Simulation summary

compound; space group; case; experimental value; method; remark; calculated band gap [eV]
K2UHfN4; P2/m; -; -; HSE06; -; 2.30
double perovskite CuIrLa2O6; No. 2; -; -; HSE06; -; 0.83
Li-La-Pd-Sn compound LiLaPdSn; No. 216; -; -; r2SCAN; -; 0.30
aluminum tin oxide Al4SnO7; No. 31; -; -; DD-r2SCANH with spin-orbit coupling; -; 6.20
potassium cadmium plutonium oxide K3Cd2PuO6; No. 12; -; -; r2SCAN; -; 1.28
strontium hafnate; No. 12; -; SrHfO3 (cubic perovskite, Pm-3m): band gap 6.1 eV; DD-r2SCANH; -; 6.57
copper arsenide Cu2As; No. 225; -; -; HSE12; -; 0.00
In4Sn2TeS; I-4; -; -; OFR2; -; 0.00
radium chromium fluoride Ra2CrF6; No. 64; -; -; HSE06; -; 3.74
ordered LuBr0.5Cl0.5I2; No. 6; -; -; DD-RSH-CAM+SOC; -; 4.05
Ca-V-Ni-Pd compound Ca2V2Ni11Pd; No. 139; P = 6 GPa; -; TM; -; 0.00
C6H11N3; No. 15; -; -; r2SCAN+rVV10; -; 4.39
perovskite strontium germanate; -; -; band gap 2.7 eV (cubic perovskite); G0W0 with spin-orbit coupling; -; 2.52
Mg2CdZnTe4; Pmm2; -; -; GW (G0W0 from HSE06); -; 2.86
nickel tungstate; No. 14; -; NiWO4 (monoclinic wolframite, P2/c): band gap 3.0 eV (powder, 300 K, optical absorption); HSE06; -; 1.82
KPdNpSe3; Cmcm; -; -; HSE06; -; 0.00
vacancy-ordered double perovskite rubidium hexabromostannate; -; -; -; HSE06+D3; -; 2.29
cesium erbium iodide Cs3Er2I9; No. 194; -; -; HSE06; 4f levels left out; 3.54
La3Pt8Ga3; C2/m; -; -; r2SCAN; -; 0.00
Rb-Pt compound Rb4Pt; No. 63; -; -; r2SCAN+rVV10; -; 0.00
barium lead telluride BaPb2Te3; No. 164; (0001)-plane biaxial strain: -0.5%; -; PBEsol; -; 1.15
thallium dysprosium protactinium sulfide Tl3Dy3PaS8; No. 166; -; -; HSE06; 4f levels left out; 1.89
calcium molybdenum ruthenium oxide Ca2MoRuO6; No. 12; -; -; HSE06; -; 0.00
strontium niobium nitride Sr3NbN3; No. 63; -; -; r2SCAN; -; 1.10
barium nickelate; No. 185; -; -; r2SCAN; -; 1.68
francium magnesium hydride Fr3MgH5; No. 140; -; -; r2SCAN+rVV10; -; 2.60
strontium calcium titanium oxide Sr2CaTi3O9; No. 42; -; -; HSE06; -; 3.58
titanium orthosilicate; No. 88; -; -; DD-r2SCANH; -; 4.63
potassium rubidium copper phosphide KRb2Cu3P2; No. 166; -; -; r2SCAN; -; 1.58
ordered Ta0.25Nb0.75Se2; No. 6; -; -; HSE06; -; 0.61
CsAgCl2; Cmcm; -; optical gap 4.38 eV (powder, indirect, microcrystals grown with NaCl additive (Na/Ag = 0.5), Tauc plot); GW (G0W0 from r2SCAN); -; 4.59
AsBGaN; No. 35; -; -; r2SCAN+D3(BJ); -; 0.69